DFT results

- BiInS [C2/m], electrons: r2SCAN + spin-orbit coupling (remark: The undoped crystal's own electrons and holes change the coefficient by 10 μV/K or more up to 10¹⁸ per cm³ at 600 K and up to 10¹⁹ at 900 K, and the second set's often at heavier doping and lower temperature too. Those values hang on the gap, and on giving electrons and holes the same relaxation time. r2SCAN usually makes a gap too narrow. HSE06 gives these bands a gap of 0.41 eV) Seebeck coefficient at 300 K (doping 1e+18 per cm³) -309 μV/K, Seebeck coefficient at 300 K (doping 1e+19 per cm³) -140 μV/K, Seebeck coefficient at 300 K (doping 1e+20 per cm³) -45 μV/K
- Li2PbGeS3Se [No. 8], biaxial ε_∥ = -1%, (010) plane: DFT-PBEsol lowest optical phonon at the zone centre (negative if imaginary) 28.34 cm⁻¹, mean electronic relative permittivity 8.448, long-wavelength refractive index (mean over directions) 2.907
- AgMg2InS4 [I-42m], Mg on In's site, in the growth that favours it most: r2SCAN with HSE06 band edges formation energy with Fermi level at valence band top (charge +1) 0.92 eV, formation energy with Fermi level at valence band top (charge 0) 1.24 eV, formation energy with Fermi level at valence band top (charge -1) 1.91 eV
- TiCo5Ga4 [P4/mmm]: DFT (r2SCAN) volume 12 Å³ per atom
- IrAuIn4 [No. 123]: DFT (r2SCAN) states at the Fermi level per eV per atom of its element (Ir 5d) 0.65, states at the Fermi level per eV per atom of its element (Au 5d) 0.081, states at the Fermi level per eV per atom of its element (In 5s) 0.071, states at the Fermi level per eV per atom of its element (In 5p) 0.39
- ZrMoO5 [No. 15]: DFT (r2SCAN) quadrupole coupling size (Mo) 1.88 MHz, highest NQR line (Mo) 0.528 MHz
- α-aluminum oxide, pair made of germanium on the aluminum site and calcium on the aluminum site: hybrid DFT (HSE06) (remark: some electrons of Ca_Al–Ge_Al(-4) may be the host's own) net spin moment (charge -4) 0 μB
- SrYSb [No. 139], (100) surface plane, slab thickness = 9.5 Å: DFT (LDA) work function 2.3 eV
- calcium iridate (CaIrO3) [No. 182]: DFT (r2SCAN) (remark: has imaginary modes) most imaginary phonon frequency -46 cm-1
- FePt9Ga2 [No. 123]: DFT (r2SCAN) bulk modulus 243 GPa
- Y4SiAsS2 [No. 10]: DFT (r2SCAN) permittivity at 633 nm (ε1) 5.5, permittivity at 633 nm (ε2) 8.0
- rhombohedral BaTiO3 [R3m], K on Ba's site: DD-RSH-CAM transition level above valence band (0/-1) 1.33 eV, transition level below conduction band (0/-1) 3.89 eV
- Sr2PdCuP2 [No. 187]: DFT (r2SCAN) (remark: metallic, and in good metals electrons carry most of the heat) bulk over shear modulus 1.74, longitudinal sound speed 5.06 km/s, transverse sound speed 2.88 km/s, mean sound speed 3.21 km/s, Debye temperature 344 K, minimum lattice thermal conductivity 0.78 W/(m K)
- HfPt2NiGe2 [No. 115]: MACE-MPA-0 (machine-learned potential) (remark: without LO-TO splitting) top optical phonon 181 cm⁻¹
- TiV2C3 [Immm], (130) surface: DFT (r2SCAN) work function 4.0 eV
- Ca2SiSe4 [Ama2], at 300 K: r2SCAN+rVV10 median free path (heat carriers) 1.7 nm, median speed (heat carriers) 1.5 km/s, median lifetime (heat carriers) 1.4 ps
- Mg2CrGa3 [No. 63]: DFT (r2SCAN) electrons per atom (filled shells, Cr 3d) 5.2, band centre from the Fermi level (filled shells, Cr 3d) -2.09 eV, electrons per atom (filled shells, Ga 4s) 1.2, band centre from the Fermi level (filled shells, Ga 4s) -6.61 eV, electrons per atom (filled shells, Ga 4p) 2.7, band centre from the Fermi level (filled shells, Ga 4p) -3.57 eV
- antifluorite Rb2O [Fm-3m]: MACE-MPA-0 (machine-learned potential) volume 26 Å³ per atom [experiment: volume 25.52 Å³/atom (diffraction)]
- Y4Cu3Ag [Pmmm]: DFT (r2SCAN) permittivity at 633 nm (ε1) -3.1, permittivity at 633 nm (ε2) 5.7
- Y0.47Hf0.27Zr0.26O1.765 glass: r2SCAN+rVV10 (remark: a learned potential made the glass) density 6.333 g/cm³, Young's modulus 124.813 GPa, mean coordination of the cations 6.244, mean bond length 2.199 Å, formation energy -3.779 eV/atom
- Ca3Pd2AsP2 [No. 63]: DFT (r2SCAN) density 4.72 g/cm³, energy above competing phases 9 meV/atom, cohesive energy 4.17 eV/atom, states at Fermi level 0.32 per eV per atom
- Ca4In5Ga2 [No. 10]: DFT (r2SCAN) volume 26 Å³ per atom
- Ni2Ir [Cmcm]: DFT (r2SCAN) site moments (Ir) 0.57 μB
- Co3PtNi4 [Cm]: EAM (force field) bulk modulus 186 GPa
- KCdCl2Br [No. 123]: DFT-PBEsol mean electron mass 0.21 electron masses
- La3Al2TiO9 [No. 12]: r2SCAN+U shifted to the HSE06 gap refractive index at 589 nm (at 29° from c) 2.23, refractive index at 589 nm (at 29° from a) 2.37, refractive index at 589 nm (along b) 2.47
- D03 triiron silicide: DFT (LDA) net moment 1.0 μB per atom [experiment: saturation moment per atom 1.27 μB (D0_3, 6.5 K, bulk, prepared at 800 C)]
- MnRhAs2 [P-3m1]: DFT (r2SCAN) permittivity at 633 nm (ε1) 0.07, permittivity at 633 nm (ε2) 17
- PbInSeI [No. 31]: Boltzmann equation in r2SCAN+rVV10 mean width of the phonons, as a share of their frequency, at 300 K by the Boltzmann equation in r2SCAN 11.20 %
- Ta2MnCo [P4/mmm], neutral Mn vacancy, 32-atom cell: DFT (r2SCAN) mean outward shift of the defect site's first shell of neighbours -0.048 Å, largest shift of a host atom 0.048 Å
- Cu(C3H4O3N)2·2H2O [No. 2]: r2SCAN+rVV10 shifted to the HSE06 gap onset of direct absorption at 1 per μm 5.54 eV, calculated onset above band gap 1.38 eV, onset of direct absorption at 10 per μm 5.69 eV, direct absorption at 589 nm 0.00 per μm, efficiency of an ideal solar cell 0.5 μm thick by direct absorption 0.0 %
- HfTiC [No. 31]: hybrid DFT (HSE06) calculated band gap 0.0 eV